- TlInSe2 (I4/mcm): Boltzmann equation in r2SCAN+rVV10 Wigner coherence term as a fraction of the total lattice thermal conductivity at room temperature (r2SCAN, Boltzmann transport) 11.74 %, ratio of maximum to minimum directional lattice thermal conductivity at room temperature from the Boltzmann transport equation with the r2SCAN functional 3.58, κ_lat along the lowest-conductivity axis (T = 300 K, BTE, r²SCAN) 0.40 W m⁻¹ K⁻¹, mean ratio of phonon line width to phonon frequency at room temperature (DFT-BTE, r2SCAN) 5.97 %, isotropic average of the lattice thermal conductivity tensor at room temperature (Boltzmann transport, r2SCAN meta-GGA) 0.74 W m⁻¹ K⁻¹
- defect chalcopyrite ZnIn₂Te₄: Boltzmann equation in r2SCAN+rVV10 Wigner coherence term as a fraction of the total lattice thermal conductivity at room temperature (r2SCAN, Boltzmann transport) 1.45 %, ratio of maximum to minimum directional lattice thermal conductivity at room temperature from the Boltzmann transport equation with the r2SCAN functional 1.07, κ_lat along the lowest-conductivity axis (T = 300 K, BTE, r²SCAN) 3.37 W m⁻¹ K⁻¹, mean ratio of phonon line width to phonon frequency at room temperature (DFT-BTE, r2SCAN) 1.01 %, isotropic average of the lattice thermal conductivity tensor at room temperature (Boltzmann transport, r2SCAN meta-GGA) 3.53 W m⁻¹ K⁻¹; vs observed: thermal conductivity = 2.1 W/(m K) (300 K)
- BaZnO2 (P3121): Boltzmann equation in r2SCAN Wigner coherence term as a fraction of the total lattice thermal conductivity at room temperature (r2SCAN, Boltzmann transport) 9.36 %, ratio of maximum to minimum directional lattice thermal conductivity at room temperature from the Boltzmann transport equation with the r2SCAN functional 1.16, κ_lat along the lowest-conductivity axis (T = 300 K, BTE, r²SCAN) 2.72 W m⁻¹ K⁻¹, mean ratio of phonon line width to phonon frequency at room temperature (DFT-BTE, r2SCAN) 3.16 %, mean phonon thermal conductivity at room temperature calculated with the r2SCAN functional 2.87 W m⁻¹ K⁻¹
- Sr6CdHf(BO3)6 (R-3): Boltzmann equation in r2SCAN Wigner coherence term as a fraction of the total lattice thermal conductivity at room temperature (r2SCAN, Boltzmann transport) 27.02 %, ratio of maximum to minimum directional lattice thermal conductivity at room temperature from the Boltzmann transport equation with the r2SCAN functional 1.21, κ_lat along the lowest-conductivity axis (T = 300 K, BTE, r²SCAN) 1.48 W m⁻¹ K⁻¹, mean ratio of phonon line width to phonon frequency at room temperature (DFT-BTE, r2SCAN) 3.70 %, mean phonon thermal conductivity at room temperature calculated with the r2SCAN functional 1.58 W m⁻¹ K⁻¹
- Li₂W₄O₈I₃Br₇ (No. 2): Boltzmann equation in r2SCAN+rVV10 Wigner coherence term as a fraction of the total lattice thermal conductivity at room temperature (r2SCAN, Boltzmann transport) 11.00 %, mean ratio of phonon line width to phonon frequency at room temperature (DFT-BTE, r2SCAN) 3.30 %, average lattice thermal conductivity at room temperature (r2SCAN+rVV10) 2.57 W m⁻¹ K⁻¹
- MgBeMn₂Ga₄Mo₃O₁₆ (No. 156): Boltzmann equation in r2SCAN Wigner coherence term as a fraction of the total lattice thermal conductivity at room temperature (r2SCAN, Boltzmann transport) 4.76 %, mean ratio of phonon line width to phonon frequency at room temperature (DFT-BTE, r2SCAN) 1.54 %
- In₂Ga₃O₆N (No. 44): Boltzmann equation in r2SCAN Wigner coherence term as a fraction of the total lattice thermal conductivity at room temperature (r2SCAN, Boltzmann transport) 1.08 %, ratio of maximum to minimum directional lattice thermal conductivity at room temperature from the Boltzmann transport equation with the r2SCAN functional 5.30, κ_lat along the lowest-conductivity axis (T = 300 K, BTE, r²SCAN) 6.77 W m⁻¹ K⁻¹, mean ratio of phonon line width to phonon frequency at room temperature (DFT-BTE, r2SCAN) 1.00 %, mean phonon thermal conductivity at room temperature calculated with the r2SCAN functional 19.5 W m⁻¹ K⁻¹
- Zn₃Al₂Se₆ (No. 146): Boltzmann equation in r2SCAN Wigner coherence term as a fraction of the total lattice thermal conductivity at room temperature (r2SCAN, Boltzmann transport) 1.48 %, ratio of maximum to minimum directional lattice thermal conductivity at room temperature from the Boltzmann transport equation with the r2SCAN functional 1.09, κ_lat along the lowest-conductivity axis (T = 300 K, BTE, r²SCAN) 6.43 W m⁻¹ K⁻¹, mean ratio of phonon line width to phonon frequency at room temperature (DFT-BTE, r2SCAN) 1.23 %, isotropic average of the lattice thermal conductivity tensor at room temperature (Boltzmann transport, r2SCAN meta-GGA) 6.63 W m⁻¹ K⁻¹
- LiBO2 (Pca21): Boltzmann equation in r2SCAN Wigner coherence term as a fraction of the total lattice thermal conductivity at room temperature (r2SCAN, Boltzmann transport) 3.00 %, κ_lat along the lowest-conductivity axis (T = 300 K, BTE, r²SCAN) 24.86 W m⁻¹ K⁻¹, mean ratio of phonon line width to phonon frequency at room temperature (DFT-BTE, r2SCAN) 0.70 %, mean phonon thermal conductivity at room temperature calculated with the r2SCAN functional 26.2 W m⁻¹ K⁻¹
- Mg2Sn2SbP3 (C2): Boltzmann equation in r2SCAN+rVV10 Wigner coherence term as a fraction of the total lattice thermal conductivity at room temperature (r2SCAN, Boltzmann transport) 0.62 %, κ_lat anisotropy (most conductive over least conductive direction) at room temperature in r2SCAN with a dispersion correction 1.2, lowest directional κL at room temperature (r2SCAN+vdW) 9.67 W m⁻¹ K⁻¹, average frequency-normalised phonon broadening at room temperature from r2SCAN including dispersion interactions 0.9 %, isotropic average of the lattice thermal conductivity tensor at room temperature (Boltzmann transport, r2SCAN meta-GGA) 10.86 W m⁻¹ K⁻¹
- beta-GaO(OH) (Pmn21): Boltzmann equation in r2SCAN+rVV10 Wigner coherence term as a fraction of the total lattice thermal conductivity at room temperature (r2SCAN, Boltzmann transport) 1.55 %, ratio of maximum to minimum directional lattice thermal conductivity at room temperature from the Boltzmann transport equation with the r2SCAN functional 1.66, κ_lat along the lowest-conductivity axis (T = 300 K, BTE, r²SCAN) 11.49 W m⁻¹ K⁻¹, mean ratio of phonon line width to phonon frequency at room temperature (DFT-BTE, r2SCAN) 1.57 %, isotropic average of the lattice thermal conductivity tensor at room temperature (Boltzmann transport, r2SCAN meta-GGA) 14.21 W m⁻¹ K⁻¹
- ZrPtSn (F-43m): Boltzmann equation in r2SCAN Wigner coherence term as a fraction of the total lattice thermal conductivity at room temperature (r2SCAN, Boltzmann transport) 0.41 %, ratio of maximum to minimum directional lattice thermal conductivity at room temperature from the Boltzmann transport equation with the r2SCAN functional 1.00, κ_lat along the lowest-conductivity axis (T = 300 K, BTE, r²SCAN) 16.51 W m⁻¹ K⁻¹, mean fractional phonon linewidth ⟨Γ/ω⟩ at room temperature from r²SCAN 0.4 %, isotropic average of the lattice thermal conductivity tensor at room temperature (Boltzmann transport, r2SCAN meta-GGA) 16.51 W m⁻¹ K⁻¹
- RbTbTe2 (R-3m): Boltzmann equation in r2SCAN Wigner coherence term as a fraction of the total lattice thermal conductivity at room temperature (r2SCAN, Boltzmann transport) 2.83 %, ratio of maximum to minimum directional lattice thermal conductivity at room temperature from the Boltzmann transport equation with the r2SCAN functional 1.65, κ_lat along the lowest-conductivity axis (T = 300 K, BTE, r²SCAN) 1.62 W m⁻¹ K⁻¹, mean ratio of phonon line width to phonon frequency at room temperature (DFT-BTE, r2SCAN) 1.44 %, mean phonon thermal conductivity at room temperature calculated with the r2SCAN functional 2.3 W m⁻¹ K⁻¹
- zinc-blende AlP (F-43m): Boltzmann equation in r2SCAN Wigner coherence term as a fraction of the total lattice thermal conductivity at room temperature (r2SCAN, Boltzmann transport) 0.43 %, ratio of maximum to minimum directional lattice thermal conductivity at room temperature from the Boltzmann transport equation with the r2SCAN functional 1.00, κ_lat along the lowest-conductivity axis (T = 300 K, BTE, r²SCAN) 106.60 W m⁻¹ K⁻¹, mean ratio of phonon line width to phonon frequency at room temperature (DFT-BTE, r2SCAN) 0.28 %, isotropic average of the lattice thermal conductivity tensor at room temperature (Boltzmann transport, r2SCAN meta-GGA) 106.60 W m⁻¹ K⁻¹, isotropically averaged lattice contribution to the thermal conductivity for a crystallite size of 20 nm at room temperature (DFT, r2SCAN) 14.29 W m⁻¹ K⁻¹; vs observed: thermal conductivity = 90 W/(m K) (zincblende, 298 K)
- Ge3AsP2 (C2/m): Boltzmann equation in r2SCAN+D4 Wigner coherence term as a fraction of the total lattice thermal conductivity at room temperature (r2SCAN, Boltzmann transport) 0.27 %, isotropic average of the lattice thermal conductivity tensor at room temperature (Boltzmann transport, r2SCAN meta-GGA) 20.50 W m⁻¹ K⁻¹, average frequency-normalised phonon broadening at room temperature from r2SCAN including dispersion interactions 0.3 %, κ_lat along the lowest-conductivity axis (T = 300 K, BTE, r²SCAN) 2.14 W m⁻¹ K⁻¹, κ_lat anisotropy (most conductive over least conductive direction) at room temperature in r2SCAN with a dispersion correction 19.1
- AgCuHgSnTe₄ (No. 82): Boltzmann equation in r2SCAN Wigner coherence term as a fraction of the total lattice thermal conductivity at room temperature (r2SCAN, Boltzmann transport) 5.00 %, mean fractional phonon linewidth ⟨Γ/ω⟩ at room temperature from r²SCAN 4.3 %
- wurtzite-derived Zn₃MoN₄: Boltzmann equation in r2SCAN Wigner coherence term as a fraction of the total lattice thermal conductivity at room temperature (r2SCAN, Boltzmann transport) 0.83 %, ratio of maximum to minimum directional lattice thermal conductivity at room temperature from the Boltzmann transport equation with the r2SCAN functional 1.21, κ_lat along the lowest-conductivity axis (T = 300 K, r²SCAN) 29.0 W m⁻¹ K⁻¹, mean ratio of phonon line width to phonon frequency at room temperature (DFT-BTE, r2SCAN) 1.08 %, isotropic average of the lattice thermal conductivity tensor at room temperature (Boltzmann transport, r2SCAN meta-GGA) 31.49 W m⁻¹ K⁻¹
- rock salt GaN (No. 225): Boltzmann equation in r2SCAN Wigner coherence term as a fraction of the total lattice thermal conductivity at room temperature (r2SCAN, Boltzmann transport) 5.35 %, ratio of maximum to minimum directional lattice thermal conductivity at room temperature from the Boltzmann transport equation with the r2SCAN functional 1.00, κ_lat along the lowest-conductivity axis (T = 300 K, BTE, r²SCAN) 10.82 W m⁻¹ K⁻¹, mean ratio of phonon line width to phonon frequency at room temperature (DFT-BTE, r2SCAN) 5.94 %, isotropic average of the lattice thermal conductivity tensor at room temperature (Boltzmann transport, r2SCAN meta-GGA) 10.82 W m⁻¹ K⁻¹, isotropically averaged lattice contribution to the thermal conductivity for a crystallite size of 20 nm at room temperature (DFT, r2SCAN) 5.48 W m⁻¹ K⁻¹; vs observed: GaN (P63mc): thermal conductivity = 2.4 W/(cm K)
- In₂GaAs₃ (No. 119): Boltzmann equation in r2SCAN+rVV10 Wigner coherence term as a fraction of the total lattice thermal conductivity at room temperature (r2SCAN, Boltzmann transport) 0.54 %, κ_lat anisotropy (most conductive over least conductive direction) at room temperature in r2SCAN with a dispersion correction 1.34, lowest directional κL at room temperature (r2SCAN+vdW) 13.85 W m⁻¹ K⁻¹, average frequency-normalised phonon broadening at room temperature from r2SCAN including dispersion interactions 0.9 %, isotropic average of the lattice thermal conductivity tensor at room temperature (Boltzmann transport, r2SCAN meta-GGA) 17.00 W m⁻¹ K⁻¹
- Cu₃VSeS₃ (No. 36): Boltzmann equation in r2SCAN+rVV10 Wigner coherence term as a fraction of the total lattice thermal conductivity at room temperature (r2SCAN, Boltzmann transport) 0.84 %, ratio of maximum to minimum directional lattice thermal conductivity at room temperature from the Boltzmann transport equation with the r2SCAN functional 1.08, κ_lat along the lowest-conductivity axis (T = 300 K, BTE, r²SCAN) 8.82 W m⁻¹ K⁻¹, mean ratio of phonon line width to phonon frequency at room temperature (DFT-BTE, r2SCAN) 1.23 %, isotropic average of the lattice thermal conductivity tensor at room temperature (Boltzmann transport, r2SCAN meta-GGA) 9.20 W m⁻¹ K⁻¹, average lattice thermal conductivity at room temperature for a grain size of 50 nm (r2SCAN+rVV10) 3 W m⁻¹ K⁻¹
- Li₆Hf₂Zr₅TiNi₈In₆Pb₂ (No. 8): Boltzmann equation in r2SCAN Wigner coherence term as a fraction of the total lattice thermal conductivity at room temperature (r2SCAN, Boltzmann transport) 29.06 %, mean ratio of phonon line width to phonon frequency at room temperature (DFT-BTE, r2SCAN) 3.40 %
- Ag₂ZnSiTe₄ (No. 82): Boltzmann equation in r2SCAN+rVV10 Wigner coherence term as a fraction of the total lattice thermal conductivity at room temperature (r2SCAN, Boltzmann transport) 8.30 %, ratio of maximum to minimum directional lattice thermal conductivity at room temperature from the Boltzmann transport equation with the r2SCAN functional 1.14, κ_lat along the lowest-conductivity axis (T = 300 K, BTE, r²SCAN) 1.00 W m⁻¹ K⁻¹, average frequency-normalised phonon broadening at room temperature from r2SCAN including dispersion interactions 3.8 %, isotropic average of the lattice thermal conductivity tensor at room temperature (Boltzmann transport, r2SCAN meta-GGA) 1.10 W m⁻¹ K⁻¹